DFT results

Sc<sub>2</sub>AlN<sub>3</sub> (P2<sub>1</sub>/m, #11) by DFT (PBEsol) => lowest optical phonon at the zone centre (negative if imaginary) 170.3 cm⁻¹, mean linear thermal expansion coefficient at 300 K 8.214 10⁻⁶/K, mean Grüneisen parameter at 300 K 1.843, heat capacity at constant pressure at 300 K 111.78 J/(mol K), entropy at 298.15 K 87.24 J/(mol K)
SrCaAg2 (P4/mmm) by DFT (r2SCAN) => energy above hull 62 meV/atom, cohesive energy 2.64 eV/atom, states at Fermi level 0.78 per eV per atom, unenhanced Sommerfeld coefficient 7.36 mJ/(mol K²), density 5.22 g/cm³
Ca<sub>2</sub>CuAl (Amm2, #38) by DFT (r2SCAN) => energy above hull 79 meV/atom, cohesive energy 3.07 eV/atom, states at Fermi level 0.69 per eV per atom, unenhanced Sommerfeld coefficient 6.48 mJ/(mol K²), density 2.69 g/cm³
TaNb4Al (C2/m) by DFT (r2SCAN) => energy above hull 98 meV/atom, cohesive energy 6.29 eV/atom, states at Fermi level 0.74 per eV per atom, unenhanced Sommerfeld coefficient 10.38 mJ/(mol K²), density 9.02 g/cm³, formation energy with spin-orbit coupling -0.079 eV/atom
Sr<sub>2</sub>MgCu<sub>4</sub>Sn<sub>3</sub> (P-4m2, #115) by DFT (r2SCAN) => energy above hull 56 meV/atom, cohesive energy 3.40 eV/atom, states at Fermi level 0.42 per eV per atom, unenhanced Sommerfeld coefficient 9.8 mJ/(mol K²), density 6.16 g/cm³, formation energy with spin-orbit coupling -0.332 eV/atom
non-crystalline Si-Mg-O-N (cation ratio Si:Mg = 69:31, N/(N+O) = 0.25) by r²SCAN+rVV10 (remark: a learned potential made the glass) => vibrational entropy at 300 K 1.64 k_B per atom, zero-point energy 98.2 meV/atom
Mg<sub>3</sub>Co<sub>4</sub>Ga (P4/mmm, #123), on the lattice of Mg3Rh4Ga by PBEsol+DMFT => electronic heat capacity coefficient γ 49.952 mJ/(mol K²)
Ni<sub>4</sub>AgS<sub>8</sub> (F-43m, #216) by PBEsol+DMFT => electronic heat capacity coefficient γ 18.50 mJ/(mol K²)
CaMgGe (Pnma, #62) by DFT (r2SCAN) => isochoric heat capacity (50 K) 18.3 J/(mol K), isochoric heat capacity (100 K) 46.2 J/(mol K), isochoric heat capacity (200 K) 65.1 J/(mol K), isochoric heat capacity (298 K) 70.2 J/(mol K), isochoric heat capacity (600 K) 73.5 J/(mol K), isochoric heat capacity (1000 K) 74.4 J/(mol K)
VO<sub>2</sub> (Pbca, #61) by DFT (r2SCAN) => energy above hull 16 meV/atom, cohesive energy 6.07 eV/atom, states at Fermi level 0.07 per eV per atom, unenhanced Sommerfeld coefficient 0.48 mJ/(mol K²), density 4.51 g/cm³ [experimental value: VO2 (P21/c): cohesive energy = 5.96 eV per atom (heats of formation); VO2 (monoclinic, P21/c): density = 4.65 g/cm³ (X-ray density)]
HfTiPd<sub>2</sub> (P4/mmm, #123) by DFT (r2SCAN) => energy above hull 85 meV/atom, cohesive energy 5.38 eV/atom, states at Fermi level 0.68 per eV per atom, unenhanced Sommerfeld coefficient 6.40 mJ/(mol K²), density 10.93 g/cm³, formation energy with spin-orbit coupling -0.570 eV/atom
SrCoCuZn (R3m, #160) by PBEsol+DMFT => electronic heat capacity coefficient γ 10.700 mJ/(mol K²)
HfTiRuIr (F-43m, #216) by DFT (r2SCAN) => energy above hull 99 meV/atom, cohesive energy 6.96 eV/atom, states at Fermi level 0.76 per eV per atom, unenhanced Sommerfeld coefficient 7.20 mJ/(mol K²), density 13.54 g/cm³, formation energy with spin-orbit coupling -0.851 eV/atom
MgSO4 (Pmn21) by DFT (PBEsol) => lowest optical phonon at the zone centre (negative if imaginary) 161.3 cm⁻¹, mean linear thermal expansion coefficient at 300 K 11.54 10⁻⁶/K, mean Grüneisen parameter at 300 K 1.083, heat capacity at constant pressure at 300 K 97.98 J/(mol K), entropy at 298.15 K 91.26 J/(mol K) [experimental value: MgSO4 (Cmcm): linear thermal expansion coefficient = 12.5 10⁻⁶/K (300 K, neutron powder diffraction); MgSO4 (orthorhombic): standard entropy = 91.6 J/(mol K) (298 K); MgSO4 (phase not stated): heat capacity = 23.06 cal/(mol K) (298 K)]
Sr<sub>2</sub>Au<sub>3</sub>Zn<sub>6</sub> (P-62m, #189) by DFT (r2SCAN) => energy above hull 51 meV/atom, cohesive energy 2.48 eV/atom, states at Fermi level 0.39 per eV per atom, unenhanced Sommerfeld coefficient 10.0 mJ/(mol K²), density 8.51 g/cm³, formation energy with spin-orbit coupling -0.429 eV/atom
Cu2TiO3 (Pmmn) by a learned potential, harmonic, on a structure that the potential relaxed and DFT didn't => ratio of the lowest phonon gap's upper edge to its lower (1 if there is no gap) by a learned potential 1.02, zero-point energy by a learned potential 59.3 meV per atom, vibrational entropy at 298 K by a learned potential 152.4 J/(mol K)